Computed values

Task: estimate the r2SCAN+rVV10 result for Ta2MoS6 (C2/m).
Answer: energy above hull 63 meV/atom, cohesive energy 5.65 eV/atom, states at Fermi level 0.26 per eV per atom, unenhanced Sommerfeld coefficient 5.40 mJ/(mol K²), density 6.12 g/cm³ and formation energy with spin-orbit coupling -1.072 eV/atom

Q: What does PBEsol+DMFT give for Ti6HfAl (P-6m2)?
A: The electronic heat capacity coefficient γ is 21.272 mJ/(mol K²).

Task: estimate the PBEsol+DMFT result for CaV2O4 (Cmcm) (remark: not the ground state).
Answer: electronic heat capacity coefficient γ 36.617 mJ/(mol K²)

Q: What does r2SCAN give for Y4UAs5 (I4/m)?
A: The energy above hull is 6 meV/atom, the cohesive energy is 5.32 eV/atom, the states at Fermi level is 0.28 per eV per atom, the unenhanced Sommerfeld coefficient is 6.6 mJ/(mol K²), the density is 6.47 g/cm³ and the formation energy with spin-orbit coupling is -1.686 eV/atom.

Q: What does r2SCAN give for Y3Fe7Ga2 (R-3m)?
A: The energy above hull is 121 meV/atom, the cohesive energy is 4.38 eV/atom, the states at Fermi level is 0.59 per eV per atom, the unenhanced Sommerfeld coefficient is 16.6 mJ/(mol K²) and the density is 6.80 g/cm³.

Task: estimate the r2SCAN result for Sc6Ga2O (Fm-3m).
Answer: lowest optical phonon at the zone centre (negative if imaginary) 76.56 cm⁻¹, mean linear thermal expansion coefficient at 300 K 11.78 10⁻⁶/K, mean Grüneisen parameter at 300 K 1.437, heat capacity at constant pressure at 300 K 216.09 J/(mol K) and entropy at 298.15 K 282.33 J/(mol K)

Task: estimate the r2SCAN+rVV10 result for RbLi(NH2)2 (Pnma).
Answer: vibrational entropy (50 K) 14.4 J/(mol K), vibrational entropy (100 K) 41.6 J/(mol K), vibrational entropy (200 K) 93.6 J/(mol K), vibrational entropy (298 K) 136.8 J/(mol K), vibrational entropy (600 K) 230.4 J/(mol K) and vibrational entropy (1000 K) 308.8 J/(mol K)

Q: What does r2SCAN give for CaTiTeO6 (P-31c)?
A: The isochoric heat capacity (50 K) is 20.7 J/(mol K), the isochoric heat capacity (100 K) is 61.2 J/(mol K), the isochoric heat capacity (200 K) is 125.1 J/(mol K), the isochoric heat capacity (298 K) is 163.8 J/(mol K), the isochoric heat capacity (600 K) is 205.2 J/(mol K) and the isochoric heat capacity (1000 K) is 216.9 J/(mol K).

Task: estimate the r2SCAN, harmonic result for HfTi3N4 (Pm-3m).
Answer: ratio of the lowest phonon gap's upper edge to its lower (1 if there is no gap) by r2SCAN 1.55, zero-point energy by r2SCAN 67.6 meV per atom and vibrational entropy at 298 K by r2SCAN 142.4 J/(mol K)

Task: estimate the r2SCAN result for Sc5Ru4Ge (P4/mmm).
Answer: energy above hull 25 meV/atom, cohesive energy 5.57 eV/atom, states at Fermi level 0.51 per eV per atom, unenhanced Sommerfeld coefficient 11.9 mJ/(mol K²) and density 6.97 g/cm³

Q: What does r2SCAN give for Ca2ZnGa (Amm2)?
A: The energy above hull is 23 meV/atom, the cohesive energy is 2.50 eV/atom, the states at Fermi level is 0.60 per eV per atom, the unenhanced Sommerfeld coefficient is 5.64 mJ/(mol K²) and the density is 3.47 g/cm³.

Task: estimate the r2SCAN+rVV10 result for Y4TeSe3 (Pm-3m).
Answer: energy above hull 80 meV/atom, cohesive energy 5.36 eV/atom, states at Fermi level 0.52 per eV per atom, unenhanced Sommerfeld coefficient 9.84 mJ/(mol K²), density 5.96 g/cm³ and formation energy with spin-orbit coupling -1.862 eV/atom

Task: estimate the PBEsol+DMFT result for the (101) facet of SrRuGa (P4/nmm) (thickness t = 3.8 Å).
Answer: electronic heat capacity coefficient γ 4.113 mJ/(mol K²)

Task: estimate the r2SCAN+rVV10 result for ZrInBi (P4/nmm).
Answer: energy above hull 87 meV/atom, cohesive energy 4.04 eV/atom, states at Fermi level 0.43 per eV per atom, unenhanced Sommerfeld coefficient 3.03 mJ/(mol K²), density 8.97 g/cm³ and formation energy with spin-orbit coupling -0.301 eV/atom

Q: What does r2SCAN give for NpRh3 (Pm-3m)?
A: The energy above hull is 0.0 meV/atom, the cohesive energy is 5.73 eV/atom, the states at Fermi level is 1.08 per eV per atom, the unenhanced Sommerfeld coefficient is 10.20 mJ/(mol K²), the density is 13.95 g/cm³ and the formation energy with spin-orbit coupling is -0.581 eV/atom.
When NpRh3 (Pm-3m) is measured, the Sommerfeld coefficient is 84.8 mJ/(mol K²).

Task: estimate the PBEsol+DMFT result for Nb2TaVSi4Sb4 (I4mm).
Answer: electronic heat capacity coefficient γ 6.42 mJ/(mol K²)

Q: What does PBEsol+DMFT give for PdTe2 (P-3m1) (+3% biaxial strain in the (10-10) plane)?
A: The electronic heat capacity coefficient γ is 3.531 mJ/(mol K²).
Measurements on PdTe2 (P-3m1) find a Sommerfeld coefficient of 6 mJ/(mol K²) (from 0.4 to 3 K, from the normal state's heat capacity, on a single crystal).

Task: estimate the r2SCAN+rVV10 result for NH4AlF4 (P42/mbc).
Answer: isochoric heat capacity (50 K) 17 J/(mol K), isochoric heat capacity (100 K) 53 J/(mol K), isochoric heat capacity (200 K) 107 J/(mol K), isochoric heat capacity (298 K) 137 J/(mol K), isochoric heat capacity (600 K) 178 J/(mol K) and isochoric heat capacity (1000 K) 204 J/(mol K)

Task: estimate the PBEsol+DMFT result for HfV4CN4 (R3m).
Answer: electronic heat capacity coefficient γ 24.64 mJ/(mol K²)

Q: What does PET-OMAD-S (machine-learned potential) give for wolframite indium orthoniobate (InNbO4)?
A: The mean linear thermal expansion coefficient at 300 K is 3.867 10⁻⁶/K, the mean Grüneisen parameter at 300 K is 0.735, the heat capacity at constant pressure at 300 K is 115.68 J/(mol K) and the entropy at 298.15 K is 115.92 J/(mol K).

Q: What does r2SCAN give for La2FeIr4Ge3 (P-4m2)?
A: The energy above hull is 10 meV/atom, the cohesive energy is 6.04 eV/atom, the states at Fermi level is 0.52 per eV per atom, the unenhanced Sommerfeld coefficient is 12.2 mJ/(mol K²), the density is 11.86 g/cm³ and the formation energy with spin-orbit coupling is -0.765 eV/atom.

Task: estimate the r2SCAN result for V2RhPt (Cmmm).
Answer: energy above hull 33 meV/atom, cohesive energy 5.64 eV/atom, states at Fermi level 0.82 per eV per atom, unenhanced Sommerfeld coefficient 7.76 mJ/(mol K²), density 12 g/cm³ and formation energy with spin-orbit coupling -0.527 eV/atom

Task: estimate the r2SCAN result for Sc5MgIn4 (Pmmm).
Answer: energy above hull 26 meV/atom, cohesive energy 3.61 eV/atom, states at Fermi level 0.55 per eV per atom, unenhanced Sommerfeld coefficient 12.9 mJ/(mol K²) and density 5.24 g/cm³

Task: estimate the r2SCAN result for Y5Co2Al (I4/mcm).
Answer: energy above hull 46 meV/atom, cohesive energy 4.36 eV/atom, states at Fermi level 0.62 per eV per atom, unenhanced Sommerfeld coefficient 11.68 mJ/(mol K²) and density 4.96 g/cm³

Task: estimate the PBEsol+DMFT result for Pd3Au (I4/mmm) (-1.5% biaxial strain in the (100) plane).
Answer: electronic heat capacity coefficient γ 16.208 mJ/(mol K²)

Q: What does r2SCAN give for SrPd2Si2 (P4/nmm)?
A: The energy above hull is 30 meV/atom, the cohesive energy is 4.60 eV/atom, the states at Fermi level is 0.44 per eV per atom, the unenhanced Sommerfeld coefficient is 5.15 mJ/(mol K²) and the density is 6.39 g/cm³.

Q: What does r2SCAN give for ScHf3S6 (C2/m)?
A: The energy above hull is 16 meV/atom, the cohesive energy is 5.95 eV/atom, the states at Fermi level is 0.47 per eV per atom, the unenhanced Sommerfeld coefficient is 11.0 mJ/(mol K²), the density is 6.41 g/cm³ and the formation energy with spin-orbit coupling is -1.863 eV/atom.

Task: estimate the r2SCAN result for YZr2F11 (Ibam).
Answer: isochoric heat capacity (50 K) 56 J/(mol K), isochoric heat capacity (100 K) 143 J/(mol K), isochoric heat capacity (200 K) 248 J/(mol K), isochoric heat capacity (298 K) 293 J/(mol K), isochoric heat capacity (600 K) 333 J/(mol K) and isochoric heat capacity (1000 K) 343 J/(mol K)

Q: What does r2SCAN give for PbLa3VO8 (Cmcm)?
A: The vibrational entropy (50 K) is 31 J/(mol K), the vibrational entropy (100 K) is 100 J/(mol K), the vibrational entropy (200 K) is 225 J/(mol K), the vibrational entropy (298 K) is 324 J/(mol K), the vibrational entropy (600 K) is 525 J/(mol K) and the vibrational entropy (1000 K) is 684 J/(mol K).

Task: estimate the PBEsol result for K3P (P63/mmc).
Answer: lowest optical phonon at the zone centre (negative if imaginary) 60.04 cm⁻¹, mean linear thermal expansion coefficient at 300 K 35.57 10⁻⁶/K, thermal expansion coefficient along the c axis at 300 K 32.92 10⁻⁶/K, mean Grüneisen parameter at 300 K 1.397, heat capacity at constant pressure at 300 K 101.64 J/(mol K) and entropy at 298.15 K 182.52 J/(mol K)

Task: estimate the PET-OMat, harmonic, on a structure that the potential relaxed and DFT didn't result for Ca2MoCu (Pmma).
Answer: ratio of the lowest phonon gap's upper edge to its lower (1 if there is no gap) by a learned potential 1, zero-point energy by a learned potential 24.7 meV per atom and vibrational entropy at 298 K by a learned potential 154.0 J/(mol K)

Q: What does r2SCAN give for TaRu2In (Fm-3m)?
A: The lowest optical phonon at the zone centre (negative if imaginary) is 142.3 cm⁻¹, the mean linear thermal expansion coefficient at 300 K is 6.407 10⁻⁶/K, the mean Grüneisen parameter at 300 K is 1.898, the heat capacity at constant pressure at 300 K is 95.28 J/(mol K) and the entropy at 298.15 K is 127.68 J/(mol K).